Compound; Symmetry; Case; Functional; Remark; Atomic volume [Å^3/atom]; measured
V2Ru5As; Pbam; -; r2SCAN; -; 13.4; -
thortveitite-type Co2O7P2; -; -; PET-OMat-S (machine-learned potential); -; 11.1; volume 11.36 Å³/atom (298 K, diffraction)
AuGa10La2; No. 139; -; r2SCAN; -; 20.0; -
AuFSrTe; No. 129; -; PBEsol+D3; -; 21.0; -
K6OPo2; No. 164; -; r2SCAN; -; 34.4; -
CuNi3O4; No. 65; -; r2SCAN+U; -; 9.3; -
O6Se2V; No. 103; -; r2SCAN+U; -; 13.8; -
NH4Y(SO4)2·H2O; No. 14; -; r2SCAN; -; 10.1; volume 10.08 Å³/atom (296 K, diffraction)
Mn3V2; No. 139; -; r2SCAN; -; 13.7; -
Bi2Nb3Ti3; No. 155; -; r2SCAN; -; 18.9; -
HfSe4V; No. 12; -; r2SCAN+rVV10; -; 23.5; -
GeLaP2; No. 1; -; r2SCAN+rVV10; -; 22.3; -
Na2O3V; No. 62; -; r2SCAN; -; 12.1; -
Sn2PbGeSe2Te2; Pm; +0.8% biaxial strain in the (001) plane; r2SCAN+rVV10; -; 29.6; -
calcite CaCO3; R-3c; -; r2SCAN; -; 12.3; volume 12.27 Å³/atom (diffraction)
AgS4SnTi; No. 74; -; r2SCAN; -; 21.3; -
NiSn8Y4; No. 25; -; r2SCAN; -; 25.0; -
F6InP; No. 148; -; SevenNet-l3i5 (machine-learned potential); doubtful; 15.7; -
Al2CuW3; No. 10; -; PET-OMat-S (machine-learned potential); -; 15.1; -
As3Ba3Hg2Mn3; No. 129; -; r2SCAN; -; 26.9; -
Al4Gd3O12Y; No. 6; -; r2SCAN; -; 10.3; -
LaLiSn2; No. 63; -; r2SCAN; -; 25.3; -
BiO6SbZn2; No. 148; -; PET-OMat-S (machine-learned potential); -; 13.6; -
AsBiHf4P2; No. 187; -; r2SCAN; -; 19.9; -